DFT results

1. amorphous Zn61Ga26W13 oxide: r2SCAN+rVV10 (remark: a learned potential made the glass) electronic contribution to the dielectric constant 3.92, static dielectric constant ε0 14.5
2. CuCaO2 [P4/mmm], -1.6% biaxial strain in the (110) plane: GGA-PBEsol DOS within ~0.2 eV of EF 0.174 states/eV per atom, mean magnitude of the group velocity on the Fermi surface 6.710 10⁵ m/s, unscreened plasma energy averaged over polarisation directions 4.418 eV, direction-averaged resistivity scaling figure of merit (ρ0λ) 17.82 10⁻¹⁶ Ω m², strain energy 5.148 meV per atom, half-trace of the in-plane stress tensor (compression negative) -4.640 GPa
3. Ru3YP4 [P-1]: r2SCAN+rVV10 calculated density 6.89 g/cm³, formation energy with respect to competing phases 191 meV per atom, crystal binding energy relative to isolated atoms 5.61 eV atom⁻¹, electronic density of states at the Fermi level N(EF) 0.36 per eV per atom
4. AgCuIn2Te4 [I-4]: r2SCAN+rVV10 rigidity modulus 17.2 GPa, Young modulus 46.0 GPa, Poisson's ratio ν 0.34, calculated density 5.99 g/cm³, B 48.3 GPa, universal anisotropy 0.86
5. PdNa2O2 [Immm], N-on-O substitution (NO): r2SCAN with HSE06 band edges zero-phonon line (ZPL) for hole capture at q = -1 2.08 eV, reorganisation energy λ for hole capture by a centre of charge -1 0.38 eV, avg. phonon energy (h⁺ capture at q = -1) 56 meV, lower bound on the HR factor for hole capture at charge -1 6.7, classical barrier ΔEb for non-radiative hole capture in the -1 charge state 1.91 eV, PL peak position for radiative hole capture by the -1 charge state 1.70 eV
6. IrSc3O [Pm-3m]: r²SCAN interband contribution to ε2 at 0.5 eV 53, interband contribution to ε2 at 0.75 eV 27, interband contribution to ε2 at 1 eV 19, interband contribution to ε2 at 1.25 eV 20, interband contribution to ε2 at 1.5 eV 9.7, interband contribution to ε2 at 2 eV 13
7. C10H10N2O2 [P21/c]: r2SCAN+rVV10 mean atomic volume 9.4 A^3/atom; vs measured: volume 9.93 Å³/atom (150 K, diffraction)
8. PtY2GeSi [C2/m]: r²SCAN total spin moment M_spin with spin–orbit coupling (SOC) 0.49 μB per formula unit
9. URbF5 [P2_1/c]: r2SCAN+U 300 K effective density of valence-band states NV 1.2e+21 cm⁻³, splitting between the top valence band and the next same-spin band 0.00 eV
10. SnIn2CdAs4 [I-42m]: r2SCAN+SOC (remark: The undoped crystal's own electrons and holes change the coefficient by 10 μV/K or more up to 10¹⁹ per cm³ at 300 K, up to 10¹⁹ at 600 K and up to 10²⁰ at 900 K, and the second set's often at heavier doping and lower temperature too. Those values, of which some even have their sign reversed, hang on the gap, and on giving electrons and holes the same relaxation time. r2SCAN usually makes a gap too narrow. HSE06 gives these bands a gap of 0.30 eV) Seebeck coefficient α at 300 K without doping -76 μV K⁻¹, Seebeck coefficient α at 600 K without doping -68 μV K⁻¹, Seebeck coefficient α at 900 K without doping -62 μV K⁻¹
11. CdGaSbS [R3m]: r2SCAN+SOC (remark: The undoped crystal's own electrons and holes change the coefficient by 10 μV/K or more up to 10¹⁸ per cm³ at 600 K and up to 10¹⁹ at 900 K, and the second set's often at heavier doping and lower temperature too. Those values hang on the gap, and on giving electrons and holes the same relaxation time. r2SCAN usually makes a gap too narrow. HSE06 gives these bands a gap of 0.68 eV) 300 K conductivity-to-relaxation-time ratio (undoped) 0.00066 ×10¹⁸ per Ω m s, 600 K conductivity-to-relaxation-time ratio (undoped) 0.060 ×10¹⁸ per Ω m s, 900 K conductivity-to-relaxation-time ratio (undoped) 0.35 ×10¹⁸ per Ω m s
12. Na3USn2S6 [C2/m]: r²SCAN me* 17.00 mₑ
13. Co4YLaB4 [P4/mmm]: r²SCAN rigidity modulus 98.3 GPa, Young modulus 241 GPa, Poisson's ratio ν 0.23, calculated density 6.75 g/cm³, B 143 GPa, universal anisotropy 0.43
14. CuPt-ordered Ga0.5Al0.5As: HSE06+SOC conductivity-to-relaxation-time ratio (undoped, a direction, 900 K) 0.00022 ×10¹⁸ per Ω m s, undoped electrical conductivity over relaxation time along the c axis at 900 K 0.00015 ×10¹⁸ per Ω m s
15. Hg6S2Te3Se [P1]: r²SCAN mean atomic volume 31.1 A^3/atom
16. Cd3Mg3Se4Te2 [P3m1], P-on-Se substitution (PSe) (site 1 of 4), 1 in 16: DD-r2SCANH (remark: doubtful: the run may have ended in a false, metastable or unconverged electronic or spin state) theoretical maximum bandgap in the neighbourhood of the Fermi energy 1.744 eV, theoretical energy gap between occupied and unoccupied states 0.000 eV, net μ_spin per cell 0.000 Bohr magnetons, largest atomic spin magnetic moment 0.039 Bohr magnetons